Within DFT-r2SCAN, rhombohedral PdGeF6 (R-3) is found to have a volume of 12 Å3/atom. Within r2SCAN+rVV10, tetragonal In2SbP (I-42d) is found to have a shear modulus of elasticity of 28 GPa and a Young's modulus of elasticity of 71 GPa. Within DFT-PBEsol, zinc-blende MgTe (-0.8% (001) biaxial strain) is found to have a minimum optical phonon frequency ω_min at the Γ point (imaginary modes negative) of 239.2 cm-1, a relative permittivity ε_r (electronic contribution, averaged over directions) of 5.586, a mean κ_lat (T = 300 K) of 10.52 W/mK, a κ_lat ⊥ c at 300 K of 10.19 W/mK, a phonon thermal conductivity along the c-axis at 300 K of 11.19 W/mK and an orientation-averaged phonon thermal conductivity at 300 K for isotopically pure material of 10.85 W/mK. Within DFT-r2SCAN, tetragonal TiNi2Ga5 (I4/mmm) is found to have a minimum nickel–gallium bond distance d_min of 2.41 Å and a minimum titanium–gallium bond distance d_min of 2.75 Å. Within DFT-r2SCAN, orthorhombic Ta2WGe6 (C222) is found to have a Ge 4p electron count per atom (filled states) of 2.7 and a normalized first moment of the occupied Ge 4p projected density of states about E_F of -4.72 eV. Within DFT-r2SCAN, CaRu2Al2B (P4/mmm) is found to have a calculated VBM–CBM gap of 0.0 eV. Within DFT-r2SCAN, the 119Sn Mössbauer spectrum of V6Sn2C (P-62m) is found to have an isomer shift at Sn nuclei (CaSnO3 or SnO2 standard) of 1.68 mm/s, a quadrupole splitting ΔE_Q of Sn of -1.57 mm/s, a V_zz at the Sn nucleus of 18.9 ×10²¹ V/m² and a Sn quadrupolar asymmetry parameter η_Q of 0.04. Within DFT-r2SCAN, SrMgPd (Pnma) is found to have a bulk modulus B_0 of 45 GPa. monoclinic Bi2F7 (P2_1/m) was studied in r2SCAN+rVV10 shifted to the HSE06 gap, where its photon energy at which the direct absorption coefficient reaches 1 μm⁻¹ equals 3.09 eV, its calculated onset–gap separation (E_onset − E_gap) equals 0.29 eV, its photon energy at which the direct absorption coefficient reaches 10 μm⁻¹ equals 3.26 eV, its linear absorption coefficient (direct transitions, 589 nm) equals 0.00 per μm and its theoretical maximum power conversion efficiency of a 0.5 μm thick solar cell from direct absorption equals 4.0 %. monoclinic CaZrP2O8 (C2/m) was studied in DFT-r2SCAN, where its mass density equals 3.377 g/cm^3, its mean NN distance equals 1.639 Å, its lattice parameter a equals 8.201 Å, its unit-cell parameter b equals 5.353 Å, its length of lattice vector c equals 7.197 Å and its angle β between the conventional lattice vectors a and c equals 90.28 degrees. cubic CdHg3S4 (P-43m) was studied in DFT-PBEsol, where its volume equals 25 Å3/atom. Within optB88-vdW, trigonal Sr6Pt2Au (P-31m) is found to have a heat of formation of -0.7 eV per atom. orthorhombic Ag2HgGeSe2S2 (Fmm2) was studied in DFT-HSE06, where its calculated VBM–CBM gap equals 0.8 eV. tetragonal Ag2Zn3 (I4/mmm) was studied in DFT-r2SCAN, where its volume equals 15 Å3/atom. Mobile holes (h⁺) in monoclinic ZnBe2Te3 (Cc) was studied in HSE06 with spin–orbit coupling, where its peak relaxation-time-normalized power factor at 300 K equals 5.5 ×10¹⁰ W/(m K² s), its peak relaxation-time-normalized power factor at 600 K equals 16 ×10¹⁰ W/(m K² s) and its peak relaxation-time-normalized power factor at 900 K equals 31 ×10¹⁰ W/(m K² s). monoclinic Na2Cd3Si3O10 (C2/c) was studied in DFT-r2SCAN, where its ΔE_hull equals 0.0 meV per atom, its atomization energy per atom equals 4.98 eV per atom and its mass density equals 4.51 g/cm^3. Within DFT-r2SCAN, rhombohedral Ba2CoSn (R3m) is found to have a volume of 42 Å3/atom. trigonal MgHgZnSe3 (P3m1) (-3% equibiaxial strain in (11-20), other strain components zero) was studied in AM05, where its ΔE vs. the undeformed cell equals 18.28 meV per atom and its average of the two in-plane principal stresses (tension taken as positive) equals -3.880 GPa. Within DFT-r2SCAN, orthorhombic RbGd2CuS4 (Cmcm) (for T = 300 K) is found to have a lattice thermal conductivity of 3.1 W/mK, a lattice thermal conductivity κ_pure of isotopically pure material of 3.1 W/mK, a lattice thermal conductivity including grain-boundary scattering (100 nm grains) of 2.1 W/mK, a thermal diffusivity of the lattice of 1.9 mm²/s, a C_V of 1.62 MJ/(m³ K) and a heat-capacity-weighted mean anharmonic linewidth relative to frequency (%) of 1.9. Within r2SCAN+rVV10, R-3m AgInO2(01-12) on F-43m GaP(110) is found to have a work of separation W_sep of 0.97 J/m², a minimum atom–atom distance between film and substrate of 1.91 Å and a dipole-induced potential shift at the interface of -0.64 eV. Within DFT-r2SCAN, Mn6MoW2 (Fmmm) (remark: doubtful) is found to have a mean W–neighbor distance (14 nearest neighbors) of 2.817 Å. TiSb2O7 (Pnma) (no spin) was studied in r2SCAN+rVV10, where its heat of formation equals -2.0 eV per atom. Within DFT-r2SCAN, monoclinic CuSc2NpO8 (C2/m) is found to have a heat of formation of -2.6 eV per atom. CaVIrGe2 (I-4m2) was studied in BLYP (remark: doubtful: it includes the strain energy of another functional's geometry), where its heat of formation equals -0.4 eV per atom. orthorhombic Y2BeSi (Amm2) was studied in DFT-r2SCAN, where its shear modulus of elasticity equals 56 GPa and its Young's modulus of elasticity equals 135 GPa. Within MS2, monoclinic SbTeI (C2/m) is found to have a volume of 36 Å3/atom. As measured, it has a volume of 34.63 Å³/atom (diffraction). Within r2SCAN+rVV10, a TiC (100) contact to 1L WSe2 is found to have an energy per unit area to separate the interface into unrelaxed slabs of 0.426 J/m², an out-of-plane spacing between the 2D layer and the electrode of 3.27 Å, a contact work function of 4.63 eV and a sheet-induced vacuum level shift of -0.153 eV. Within r2SCAN with HSE06 band edges, a La_Ca center in orthorhombic CaMgSi (Pnma) is found to have a (+/0) thermodynamic transition level above the valence band edge of 0.28 eV and a (+/0) thermodynamic transition level below the conduction band edge of 0.01 eV. Within HSE06 with spin–orbit coupling, mobile holes (h⁺) in orthorhombic PtGeS (Pca2_1) is found to have a S at carrier concentration 1e+18 cm⁻³ and T = 900 K of 720 μV/K, a S at carrier concentration 1e+19 cm⁻³ and T = 900 K of 524 μV/K, a S at carrier concentration 1e+20 cm⁻³ and T = 900 K of 328 μV/K and a S at carrier concentration 1e+21 cm⁻³ and T = 900 K of 149 μV/K. Y2CuGe3 (Pmm2) was studied in DFT-r2SCAN, where its minimum copper–germanium bond distance d_min equals 2.31 Å, its nearest-neighbour spacing d(Ge–Ge) equals 2.44 Å, its minimum yttrium–germanium bond distance d_min equals 3.03 Å and its minimum yttrium–copper bond distance d_min equals 3.06 Å. Ti2I2BrCl (Pmn21) was studied in r2SCAN+U+rVV10, where its V_zz at the Br nucleus equals 2.27 ×10²¹ V/m², its Br quadrupolar asymmetry parameter η_Q equals 0.86, its Br NQCC (absolute value) equals 16.9 MHz, its highest nuclear quadrupole resonance frequency of bromine equals 9.47 MHz, its V_zz at the Cl nucleus equals -2.91 ×10²¹ V/m² and its Cl quadrupolar asymmetry parameter η_Q equals 0.53. Within DFT-r2SCAN, tetragonal BaCu2Sb2 (P4/nmm) is found to have an a-axis resistivity at 300 K of 13 μΩ cm and a ρ_c(300 K) of 52 μΩ cm.